{"formula": "CsRbPtH₂", "sg": "R3m", "xc": "HSE", "theoretical minimum vertical band gap [eV]": 3.358}
{"formula": "Zr₃SiN", "sg": "Cmcm", "xc": "r²SCAN", "nearest-neighbour Zr–N distance [Å]": 2.25, "nearest-neighbour Zr–Si distance [Å]": 2.71}
{"formula": "Ba₇Sc₃N₂", "sg": "I4/mmm", "xc": "GGA-PBEsol", "theoretical energy gap [eV]": 0.0}
{"formula": "tetragonal PbTiO3", "sg": "P4mm", "xc": "SCAN+rVV10", "average volume per atom [Å3/atom]": 13, "measured": "volume 12.63 Å³/atom (diffraction)"}